Calculated properties

TiRh3 (space group Pm-3m), Pb substituting for Ti, 1 in 8 / GGA-PBEsol / substitution energy E_sub: 2.91 eV
powellite (CaMoO4), +3% [110] uniaxial strain / GGA-PBEsol (remark: without LO-TO splitting) / ω_max(Γ): 876 cm^-1; vs measured: unstrained CaMoO4 (I41/a): highest zone-centre phonon = 877 cm⁻¹ (Raman spectroscopy)
LiCo2Rh (space group C2/m) / r2SCAN meta-GGA / formation enthalpy: -0.06 eV per atom
Y2Pt4ZnGa3 intermetallic (space group P-4m2) / DFT-LDA / DOS near E_F (about ±0.2 eV): 0.432 states/eV per atom
LiBeSiAsSe2 (space group C2221), bands: hse06, direction: fastest, kelvin: 300, field: 100, length: 50 / ensemble Monte Carlo (on r2SCAN's valleys corrected by HSE06) (remark: with couplings borrowed from higher states) / transient electron drift velocity averaged over the initial 50 nm at 100 kV/cm: 1.27 10⁷ cm/s / electron mobility parallel to the electric field (Monte Carlo): 300 cm2/V·s
PdSb2F12 (space group P-1) / r2SCAN+rVV10 / distance to the convex hull: 49 meV atom⁻¹ / atomization energy per atom: 3.61 eV per atom / crystal density: 4.68 g/cm³ / ΔE_f with SOC: -2.231 eV per atom
niobium zinc carbide Nb4ZnC2 (space group Cmcm) / r2SCAN meta-GGA / bare plasma frequency ω_pl: 3.06 eV / rms electron group velocity at E_F: 3.47 ×10⁵ m/s / electrical resistivity times electron MFP: 20.0 ×10⁻¹⁶ Ω m² / minimum plasma frequency: 1.70 eV / largest intraband plasma frequency: 4.13 eV / ρ_0λ along the best axis: 11.2 ×10⁻¹⁶ Ω m²
hexagonal BN, neutral V_B center, boron chemical potential at its upper limit / r2SCAN+rVV10 / formation energy: 10.13 eV